DFT results

Hf3NbCN3 in P4/mmm
functional: HSE06 hybrid DFT
computed band gap: 0.00 eV

La3MgIn2 in P-3m1
functional: r2SCAN meta-GGA
plasma energy: 2.1 eV
root mean square Fermi speed: 0.26 ×10⁶ m/s
states of both spins at Fermi level: 0.76 per eV per atom
electron phonon coupling lambda: 0.46
transport electron phonon coupling: 0.54
phonon energy below which half of the transport coupling lies: 6.5 meV

β-Si3N4 in P63/m, Al on Si's site next to O on N's site
functional: HSE06 hybrid DFT
remark: the host may rearrange around O_N(0)
binding energy (positive if they attract) (between neutral defects): 4.89 eV

tetragonal BBa2N3Sr in P4/mmm
functional: r2SCAN meta-GGA
shear modulus: 15.5 GPa
Young's modulus: 43.2 GPa
Poisson ratio: 0.39
density: 4.97 g/cm³
hydrostatic bulk modulus: 65.0 GPa
universal anisotropy index: 11

CuAgIn4Sn4 in Amm2
functional: vdW-DF
density of states within about 0.4 eV of the Fermi level: 0.499 states/eV per atom

La3IrC4 in C2/m
functional: r2SCAN meta-GGA
plasma frequency: 2.09 eV
rms Fermi velocity: 3.95 ×10⁵ m/s
resistivity times mean free path: 46.6 ×10⁻¹⁶ Ω m²
lowest plasma frequency: 1.71 eV
highest plasma frequency: 2.69 eV
resistivity times mean free path along best axis: 29.6 ×10⁻¹⁶ Ω m²

ZnLa3O in Pm-3m, on the lattice of MgLa3O
functional: SevenNet-l3i5 (machine-learned potential)
lowest optical phonon at the zone centre (negative if imaginary): 39.48 cm⁻¹

sulvanite-type copper vanadium selenide, Mn incorporated on the Cu sublattice (Mn_Cu)
functional: r²SCAN with HSE06 band edges
unpaired electrons (charge +1): 5
unpaired electrons (charge 0): 4
unpaired electrons (charge -1): 3

La2MgTiO6 in R-3
functional: HSE06 hybrid DFT
computed least direct gap: 5.02 eV
computed band gap with spin-orbit coupling: 4.96 eV

tetragonal LaMgO6RaRu in I-4
functional: r²SCAN shifted to the HSE06 gap
computed onset above band gap: 0.21 eV
onset of direct absorption at 10 per μm: 2.91 eV
direct absorption at 589 nm: 0.00 per μm
efficiency of an ideal solar cell 0.5 μm thick by direct absorption: 8.3 %

WAlO4 in Immm, at 20 GPa
functional: r2SCAN meta-GGA
remark: doubtful: the cells may differ in a second way, such as a distortion that only some of them made, so their differences needn't come from the stated change
volume: 9.4 Å³ per atom
observed: WAlO4 (C2/m) at ambient pressure: volume = 9.78 Å³/atom (diffraction)

orthorhombic Mg6Ga5Al intermetallic in Immm
functional: r2SCAN meta-GGA
volume: 18.5 Å³ per atom

rhombohedral CS14 in R-3m, external pressure of 3 GPa
functional: HSE06+D3
lowest optical phonon at the zone centre (negative if imaginary): 32.66 cm⁻¹

orthorhombic sodium mercury gold sulfide (NaHgAuS2) in Pccm
functional: r²SCAN+rVV10
energy above hull: 51 meV/atom
cohesive energy: 2.86 eV/atom
density: 6.91 g/cm³
formation energy with spin-orbit coupling: -0.489 eV/atom

Pb2Ti4O9F2 in C2/m
functional: r2SCAN meta-GGA
formation energy: -2.97 eV per atom

tetragonal Zr3Rh2Pd intermetallic in P4/mmm
functional: r2SCAN meta-GGA
bulk modulus: 164 GPa

orthorhombic Y5RhPt2 intermetallic in Pbam
functional: r2SCAN meta-GGA
plasma frequency: 2.41 eV
rms Fermi velocity: 2.76 ×10⁵ m/s
resistivity times mean free path: 25.9 ×10⁻¹⁶ Ω m²
lowest plasma frequency: 2.02 eV
highest plasma frequency: 2.88 eV
resistivity times mean free path along best axis: 19.0 ×10⁻¹⁶ Ω m²

orthorhombic BCuF5 in Pnma
functional: r²SCAN+U+rVV10
formation energy: -2.55 eV per atom

tetragonal RuRh2Pt9 intermetallic in P4/mmm
functional: r²SCAN + SOC
magnetic anisotropy constant: 0.56 MJ/m³
magnetic anisotropy energy: 0.63 meV per magnetic atom

YSi2 in P6/mmm
functional: DFT (PBEsol)
volume: 18.6 Å³ per atom
observed: volume = 17.53 Å³/atom (diffraction)

a-Zr₀.₇₆Si₀.₁₅Sr₀.₀₉Ox
functional: r²SCAN+rVV10
remark: a learned potential made the glass
mean Born charge (O): -2.43 e
mean Born charge (Si): 3.58 e
mean Born charge (Sr): 2.64 e
mean Born charge (Zr): 5.07 e

monoclinic CrCsO7P2 in P21/c, 600 K
functional: r²SCAN+U
lattice thermal conductivity within one 100 nm grain (a): 1.1 W/(m K)
lattice thermal conductivity within one 100 nm grain (b): 0.99 W/(m K)
lattice thermal conductivity within one 100 nm grain (c): 1.3 W/(m K)

YGa4 in P21/m
functional: DFT (PBEsol)
density of states within about 0.2 eV of the Fermi level: 0.259 states/eV per atom

Na2NiF4 in Pbam, (101) surface
functional: r2SCAN meta-GGA
surface energy: 0.62 J/m²